Simulation summary

| Compound | Symmetry | Functional | Orientationally averaged clamped-ion permittivity | Mean static relative permittivity εs | Mean polar optical phonon energy [meV] | Mean phonon energy [meV] | lab value |
|---|---|---|---|---|---|---|---|
| trigonal tellurium | P3121 | r²SCAN | 32.80 | 43.3 | 13 | 11 | electronic permittivity 36 (along c, handbook value), static permittivity 35 (approximate) |